r²SCAN gives Ti2Ir2Cu2GaAl (P-4m2) a mean atomic volume of 14 Å^3/atom. r²SCAN gives Sc3Ni4Ge4 (Immm) a mean atomic volume of 15 Å^3/atom. SevenNet-l3i5 (machine-learned potential) gives AgGaSTe (I2_12_12_1) a mean atomic volume of 27 Å^3/atom. r²SCAN gives TlAg6O8(NO3) (Fmm2) a mean atomic volume of 13 Å^3/atom. PBEsol predicts that CoNi2B (Cmcm) has a mean atomic volume of 9 Å^3/atom. r²SCAN gives MnAl2Si (P63/mmc) a mean atomic volume of 14 Å^3/atom. r²SCAN gives DyFe2Si2 (I4/mmm) a mean atomic volume of 16 Å^3/atom. PET-OMat-S (machine-learned potential) gives Ga3GeCN3 (Pm) (pressurized to 4.5 GPa) a mean atomic volume of 12 Å^3/atom. r²SCAN predicts that Al4P2AsSb (Amm2) (-1.5% biaxial strain in the (001) plane) has a mean atomic volume of 23 Å^3/atom. r²SCAN predicts that LaMn2Ir3 (P6/mmm) has a mean atomic volume of 17 Å^3/atom. r²SCAN+rVV10 predicts that TlHoSe2 (R-3m) has a mean atomic volume of 28 Å^3/atom. r²SCAN gives Heusler Ni2NbGa (Fm-3m) a mean atomic volume of 13 Å^3/atom. r²SCAN predicts that SrScBS4 (P2_1/m) has a mean atomic volume of 20 Å^3/atom. PBEsol predicts that W4TiC5 (P-6m2) has a mean atomic volume of 10 Å^3/atom. PET-OMat-S (machine-learned potential) predicts that Cd2WNbN4 (P-6m2) (at 7.5 GPa) has a mean atomic volume of 11 Å^3/atom. SevenNet-l3i5 (machine-learned potential) predicts that Ti2GeN (P6_3/mmc) has a mean atomic volume of 13 Å^3/atom. r²SCAN predicts that V3AlC (Cmcm) has a mean atomic volume of 12 Å^3/atom. r²SCAN gives CaPdSn4 (P2_1/m) a mean atomic volume of 25 Å^3/atom. SevenNet-l3i5 (machine-learned potential) gives LaAgMo2O8 (I-4) (biaxial ε_∥ = +3%, (001) plane) a mean atomic volume of 15 Å^3/atom. LDA predicts that HfPd2O6 (P-31m) has a mean atomic volume of 11 Å^3/atom. r²SCAN gives MgIn2Te4 (I-4) a mean atomic volume of 36 Å^3/atom. PBEsol predicts that SrPd2SnP (I4mm) (biaxial ε_∥ = +2.4%, (001) plane) has a mean atomic volume of 20 Å^3/atom. r²SCAN+U+rVV10 predicts that RbAgCoCl4 (P2_1/m) has a mean atomic volume of 26 Å^3/atom. r²SCAN gives KBeCrS3 (Cmcm) a mean atomic volume of 19 Å^3/atom. r²SCAN predicts that ordered Cd0.2Zn0.8O (P2_1) has a mean atomic volume of 13 Å^3/atom. PET-MAD-S 1.6 (machine-learned potential) predicts that K2ZrBr5I (I4mm) has a mean atomic volume of 35 Å^3/atom. HSE06+D3(BJ) predicts that C14H16Cu2N8S4 (P-1) has a mean atomic volume of 11 Å^3/atom. Measurements on it find a volume of 11.05 Å³/atom (100 K, diffraction). r²SCAN predicts that MgH2Se2O8 (P21/c) has a mean atomic volume of 12 Å^3/atom. In experiments on it, the volume is 12.22 Å³/atom (diffraction). r²SCAN gives PdPtF6 (P2_1/c) a mean atomic volume of 14 Å^3/atom. Experimentally, PdPtF6 (R-3) has a volume of 13.11 Å³/atom (diffraction). r²SCAN predicts that IrRh2Pt12 (I4/m) has a mean atomic volume of 15 Å^3/atom. r²SCAN+rVV10 predicts that Rh2Pt7 (P-31m) has a mean atomic volume of 15 Å^3/atom. LDA predicts that CsTiO6Cl (P312) (biaxial ε_∥ = +2.4%, (0001) plane) has a mean atomic volume of 15 Å^3/atom.